First-principles data

Formula; Symmetry; Functional; Volume per atom [Å^3/atom]; experiment
tetragonal TiSiO4; I4_1/a; HSE06 hybrid DFT; 9; -
tetragonal Ba2FrF5; I4/mmm; HSE06 hybrid DFT; 24; -
CaGd3Cd12; P-6m2; r2SCAN meta-GGA; 24; -
tetragonal Zn2Na2O3; P4_32_12; r2SCAN meta-GGA; 13; Zn2Na2O3 (P21/c): volume 12.91 Å³/atom (diffraction)